Calculated properties

At the r²SCAN+rVV10 with HSE06 band edges level, interstitial Bi in Bi6TeO12 (space group R-3) (defect formation energy minimized over growth conditions) (remark: further charges may be stable) shows a formation energy in the +1 charge state with the Fermi level at the valence band maximum of 2.48 eV.
According to r²SCAN+U, K2Mn2(P2O7)F2 (space group Pbcn) has a conduction-band effective mass along a of 0.52 m_0, an effective mass of electrons along the crystallographic c axis of 0.52 m_0 and an effective mass of electrons along the crystallographic b axis of 0.53 m_0.
At the DFT-r2SCAN level, YPd6Ge4 (space group P-6m2) shows a position of the reflectivity dip of 650 nm and a dip reflectance of 49 %.
At the DFT-r2SCAN level, Cr2MnCo (space group F-43m) shows a mean net atomic charge of Cr from Bader analysis of 0.26 e, a mean net atomic charge of Mn from Bader analysis of 0.16 e and a mean net atomic charge of Co from Bader analysis of -0.68 e.
According to DFT-r2SCAN, the (1 1 0) facet of Ba2Sc2O5 (space group Ima2) has a surface energy per unit area of 1.0 J/m^2.
At the DFT-HSE06 level, enargite Cu3AsS4 shows a calculated minimum direct energy gap of 0.95 eV, a calculated band gap with SOC of 0.94 eV and a calculated E_g^dir (with SOC) of 0.94 eV. When it is measured, the smallest direct gap is 1.44 eV (optical and photocurrent spectra) and the band gap is 1.24 eV.
At the r²SCAN+U level, MnTe6O13 (space group R-3) shows an electron effective mass in the ab plane of 3.3 m_0 and an effective mass of electrons along the crystallographic c axis of 6.2 m_0.
According to vdW-DF2, the (1 1 0) facet of ordered PbSn2S1.5Se1.5 (space group P2/m) (film thickness 7.2 Å) has a surface EA of 4.7 eV.